{"formula": "pyrite-type RuS2", "sg": "Pa-3", "xc": "hybrid DFT (HSE06)", "cell volume per atom [Å³/atom]": 15, "expt.": "volume 14.72 Å³/atom (diffraction)"}
{"formula": "Pt3Ni5", "sg": "I-4m2", "xc": "EAM (force field)", "cell volume per atom [Å³/atom]": 12}